First-principles data

Q: What does DFT-r2SCAN give for rhombohedral Ti2AlAgO6 (R-3)?
A: The ΔE_f is -2.78 eV per atom.

Task: estimate the r2SCAN+rVV10 result for orthorhombic CsSeCN (Pnma).
Answer: ΔE_f -0.48 eV per atom

Q: What does HSE06+D3(BJ) give for triclinic C12H12Br2Cl2AgN2 (P-1)?
A: The ΔE_f is -0.10 eV per atom.

Q: What does r2SCAN+rVV10 give for hexagonal ScBiO2 (P6_3/mmc)?
A: The ΔE_f is -2.60 eV per atom.

Task: estimate the DFT-HSE06 result for HfTi2InB (P4/mmm).
Answer: ΔE_f -0.46 eV per atom

Task: estimate the DFT-HSE06 result for monoclinic ordered WGe0.5Si1.5 (C2) (remark: doubtful: it includes the strain energy of another functional's geometry).
Answer: ΔE_f -0.09 eV per atom

Q: What does DFT-r2SCAN give for CaO2 (Immm)?
A: The ΔE_f is -2.14 eV per atom.
Experiment gives CaO2 (CaC2 type, I4/mmm) a formation enthalpy of -157.5 kcal/mol (298 K).

Q: What does r2SCAN+rVV10 give for tetragonal CrRaAsO (P4/nmm)?
A: The ΔE_f is -1.25 eV per atom.

Q: What does r2SCAN+D3 give for orthorhombic InBiBa2Se5 (Cmc2_1)?
A: The ΔE_f is -1.46 eV per atom.

Q: What does r2SCAN+rVV10 give for orthorhombic SnRbBr3 (Pnma)?
A: The ΔE_f is -1.33 eV per atom.

Q: What does DFT-PBEsol give for monoclinic Sn3Si3Ge8 (Cm)?
A: The ΔE_f is 0.05 eV per atom.

Task: estimate the DFT-r2SCAN result for rhombohedral ordered Sr0.25Ca0.75Zn2 (R3m).
Answer: ΔE_f -0.24 eV per atom

Q: What does DFT-PBEsol give for YAg (Pm-3m)?
A: The ΔE_f is -0.35 eV per atom.
In the lab, it shows a formation enthalpy of -53.6 kJ/mol.

Q: What does r2SCAN+rVV10 give for monoclinic SnBa4TeI2 (P2/m)?
A: The ΔE_f is -1.61 eV per atom.

Q: What does DFT-r2SCAN give for rhombohedral MoCa3O6 (R-3)?
A: The ΔE_f is -2.94 eV per atom.

Q: What does DFT-r2SCAN give for fcc La (Fm-3m)?
A: The ΔE_f is 0.01 eV per atom.